Simulation summary

CrMoPd$_{8}$ in No. 83 by r2SCAN meta-GGA (remark: not the ground state) => mean atomic volume 14.8 Å^3/atom
orthorhombic perovskite strontium plumbate, structure relaxed at the r²SCAN level by an optimally tuned hybrid with spin-orbit coupling => theoretical band gap 1.64 eV; vs measured: band gap = 1.76 eV (optical)